Cd$_{5}$Pb$_{2}$SeTe$_{6}$ (#160) was studied in GGA-PBEsol, where its density of electronic states g(E) within roughly 0.4 eV on either side of the Fermi level equals 0.340 states/eV per atom.
Cr$_{2}$PbKF$_{9}$ (#62) was studied in r2SCAN+U, where its mean atoms-in-molecules (AIM) charge on K equals 0.92 e, its mean atoms-in-molecules (AIM) charge on Pb equals 1.64 e, its mean atoms-in-molecules (AIM) charge on Cr equals 2.07 e and its mean atoms-in-molecules (AIM) charge on F equals -0.74 e.
CuHf$_{4}$Ge (#97) was studied in r²SCAN, where its slope of ln(magnetic moment) vs. ln(volume) equals 10.1 and its bulk modulus −V(∂P/∂V) equals 132 GPa.
Within r²SCAN, Zn$_{2}$La$_{3}$Si$_{2}$ (#71) is found to have a ρλ along the worst axis of 195 ×10⁻¹⁶ Ω m².
Within r²SCAN, Al$_{3}$WNb$_{12}$ (#47) is found to have an ε″ (interband, 3 eV) of 17 and an ε″ (interband, 5 eV) of 12.
Within HSE, AlNaTe$_{2}$ (#122) (on the lattice of AgAlTe2) is found to have a calculated minimum direct energy gap of 3.558 eV.
Hf2IrSi2 (Immm) was studied in r²SCAN, where its occupation n_5d per Hf atom equals 3.2, its Hf 5d-band center vs. E$_{F}$ (occupied states) equals -2.68 eV, its occupation n_5d per Ir atom equals 8.0, its Ir 5d-band center vs. E$_{F}$ (occupied states) equals -3.83 eV, its occupation n_3p per Si atom equals 2.9 and its Si 3p-band center vs. E$_{F}$ (occupied states) equals -4.41 eV.
Within GGA-PBE, C11b molybdenum disilicide is found to have an E$_{form}$ of -0.5 eV per atom. As measured, MoSi2 (I4/mmm) has a formation enthalpy of -132 kJ/mol (298 K, Knudsen effusion).
La3Ag2Ga4 (C2/m) was studied in r²SCAN, where its plasma frequency ω$_{p}$ equals 2.50 eV, its v$_{F}$,rms equals 3.26 ×10⁵ m/s, its interconnect figure of merit ρλ equals 27.6 ×10⁻¹⁶ Ω m², its minimum plasma energy ħω_p equals 2.25 eV, its ħω_p (max) equals 2.79 eV and its resistivity scaling figure of merit ρλ for the best axis equals 20.9 ×10⁻¹⁶ Ω m².
Pnma GeSe(001) on top of I-42m Cu2ZnGeS4(001) was studied in r2SCAN+rVV10, where its work of separation equals 0.420 J/m^2, its minimum interfacial distance equals 2.39 Å and its interfacial dipole energy equals -0.270 eV.
Within PBEsol+SOC, the NiV (001) surface (#129) (10.8 Å film) (remark: doubtful: it includes the strain energy of another functional's geometry) is found to have an E$_{surf}$ of 3.5 J/m^2.
a-Ni$_{24}$W$_{76}$ was studied in r²SCAN (remark: a learned potential made the glass; some cells are partly ordered), where its dens. equals 17.1 g cm⁻³.
the LiGe$_{2}$N$_{3}$ (100) surface (#36) (terminated by N over Ge, from the bulk band edges) was studied in r²SCAN, where its surface EA equals 3.6 eV.
Within r2SCAN+rVV10, Li3BaP2 (C2/m) is found to have a net magnetic moment μ of 0.0 Bohr magnetons per atom.
PdMgTeO$_{6}$ (#163) was studied in r²SCAN, where its effective mass of electrons equals 3.10 m0.
melt-quenched amorphous Ge$_{19}$Sb$_{50}$Se$_{31}$ was studied in r2SCAN with HSE06's shift (remark: a learned potential made the glass), where its index of refraction at 1550 nm equals 4.887.